Calculated properties

We ran PET-OMat-S (machine-learned potential) on Pt3AgCu4 [P2/m] and found that its volume is 14.1 Å³/atom.

We ran SevenNet-l3i5 (machine-learned potential) on ScTiAu2 [Pmma] and found that its lowest optical phonon at the zone centre (negative if imaginary) is 42.56 cm⁻¹.

When MnRu3 [Pmmn] is calculated with r²SCAN, the largest atomic moment is 3.21 μB, the magnetisation is 0.00 T, the size of the spin polarisation at Fermi level is 0.00 % and the lead of parallel spins over the best other order is -68 meV per magnetic atom.

We ran r²SCAN on HTT La2NiO4 (remark: not the ground state) and found that its volume is 13.5 Å³/atom. As measured, it has a volume of 13.61 Å³/atom (diffraction).

We ran r2SCAN+rVV10 on Pd2CrO6 [P-1] and found that its electron mass (at 7° from a) is 2.3 m_e, its electron mass (at 6° from [011]) is 4.8 m_e and its electron mass (at 10° from [1−11]) is 22 m_e.

We ran r2SCAN+rVV10 with HSE06 band edges on the NiSb(0001)/TmN(100) interface (remark: this method failed a lab check: a barrier's change between two metals on one substrate; 4f levels left out) and found that its electron barrier is 0.08 eV and its hole barrier is 0.86 eV.

When Ti3Ir2Si3 [Cmcm] is calculated with r²SCAN, the absorption of a small sphere in water (400 to 700 nm) is 13 μm²/μm³ and the absorption of a small sphere in water (700 to 1350 nm) is 4.3 μm²/μm³.

When a phosphorus dopant on a sulfur site (site 6 of 7) in GeSb4S7 [P21/m] (1 in 28) is calculated with LDA (remark: doubtful: it includes the strain energy of another functional's geometry), the substitution energy is 1.91 eV.

When Y2ScAlN [P4/mmm] is calculated with r²SCAN, the mean Bader basin volume (Y) is 16.7 Å³, the mean Bader basin volume (Sc) is 13.2 Å³, the mean Bader basin volume (Al) is 38.9 Å³ and the mean Bader basin volume (N) is 15.3 Å³.

We ran PBE+D3 on tetragonal potassium hyperoxide [I4/mmm] and found that its net magnetic moment is 0.33 μB/atom.

We ran r2SCAN+U on MgVO3 [Cmcm] (at 300 K) and found that its lattice thermal conductivity is 13 W/(m K), its isotopically pure lattice thermal conductivity is 13 W/(m K), its lattice thermal conductivity in 100 nm grains is 7.5 W/(m K), its lattice thermal diffusivity is 5.9 mm²/s, its isochoric heat capacity is 2.14 MJ/(m³ K) and its heat capacity weighted anharmonic linewidth percent of frequency is 1.7.